DFT results

Ba3BiN (space group R-3m), temperature: 300 | Boltzmann equation in r2SCAN+rVV10 | mean lattice thermal conductivity at 300 K by the Boltzmann equation in r2SCAN 0.57 W/(m K) | lattice thermal conductivity in its worst direction at 300 K by the Boltzmann equation in r2SCAN 0.44 W/(m K) | ratio of the best direction's lattice thermal conductivity to the worst's at 300 K by the Boltzmann equation in r2SCAN 1.95 | mean width of the phonons, as a share of their frequency, at 300 K by the Boltzmann equation in r2SCAN 7.29 % | share of the lattice thermal conductivity that is tunnelling between modes at 300 K by the Boltzmann equation in r2SCAN 45.46 %
zircon-type tantalum orthoborate, temperature: 300 | Boltzmann equation in r2SCAN | mean lattice thermal conductivity at 300 K by the Boltzmann equation in r2SCAN 46.14 W/(m K) | lattice thermal conductivity in its worst direction at 300 K by the Boltzmann equation in r2SCAN 43.16 W/(m K) | ratio of the best direction's lattice thermal conductivity to the worst's at 300 K by the Boltzmann equation in r2SCAN 1.21 | mean width of the phonons, as a share of their frequency, at 300 K by the Boltzmann equation in r2SCAN 0.65 % | share of the lattice thermal conductivity that is tunnelling between modes at 300 K by the Boltzmann equation in r2SCAN 0.99 %
SnGe2O6 (space group P42/mnm, No. 136), temperature: 300 | Boltzmann equation in r2SCAN | mean lattice thermal conductivity at 300 K by the Boltzmann equation in r2SCAN 24.43 W/(m K) | lattice thermal conductivity in r2SCAN at 300 K in the worst direction 22.7 W/(m K) | ratio of the best direction's lattice thermal conductivity to the worst's at 300 K by the Boltzmann equation in r2SCAN 1.23 | mean width of the phonons, as a share of their frequency, at 300 K by the Boltzmann equation in r2SCAN 0.99 % | share of the lattice thermal conductivity that is tunnelling between modes at 300 K by the Boltzmann equation in r2SCAN 2.04 %
LiAlO2 (space group Pnma), temperature: 300, grain: 20 | Boltzmann equation in r2SCAN+rVV10 | mean lattice thermal conductivity at 300 K by the Boltzmann equation in r2SCAN 18.06 W/(m K) | lattice thermal conductivity in its worst direction at 300 K by the Boltzmann equation in r2SCAN 14.28 W/(m K) | ratio of the best direction's lattice thermal conductivity to the worst's at 300 K by the Boltzmann equation in r2SCAN 1.71 | mean width of the phonons, as a share of their frequency, at 300 K by the Boltzmann equation in r2SCAN 1.11 % | share of the lattice thermal conductivity that is tunnelling between modes at 300 K by the Boltzmann equation in r2SCAN 4.21 % | mean lattice thermal conductivity in r2SCAN with dispersion forces at 300 K in grains of 20 nm 9.2 W/(m K); vs observed: LiAlO2 (P41212): thermal conductivity = 13.5 W/(m K) (300 K, experimental value quoted from Ortiz et al.)